With r2SCAN, we obtain for Ca2RhO4 (Cmmm) a cell volume per atom of 14.1 A^3/atom. With r²SCAN+U, we obtain for CrSnF4 (C2/c) a cell volume per atom of 14.5 A^3/atom. With PBEsol, we obtain for Ti3Co4Ag (P3m1) a cell volume per atom of 13.2 A^3/atom. Calculations on Mg6ZrBi (Amm2) with r2SCAN yield a cell volume per atom of 23.0 A^3/atom. Calculations on Ba8SbAs3 (Amm2) with r2SCAN yield a cell volume per atom of 39.6 A^3/atom. Calculations on BaSn2IF5 (Pmma) with r²SCAN+rVV10 yield a cell volume per atom of 19.9 A^3/atom. With r2SCAN, we obtain for U3Co2Ge7 (Cmmm) a cell volume per atom of 18.2 A^3/atom. Calculations on C7H9NO2S (P1) with r²SCAN+rVV10 yield a cell volume per atom of 9.4 A^3/atom. As measured, C7H9NO2S (P1) has a volume of 10.14 Å³/atom (295 K, diffraction). With r2SCAN, we obtain for V3RhIr2 (P4/mmm) a cell volume per atom of 13.7 A^3/atom. With CAM-B3LYP, we obtain for NaLiO2 (P-6m2) a cell volume per atom of 10.8 A^3/atom. Calculations on CaNiIr (Imma) with r2SCAN yield a cell volume per atom of 16.3 A^3/atom. With r2SCAN, we obtain for wurtz-kesterite Li2ZnSnS4 a cell volume per atom of 21.4 A^3/atom.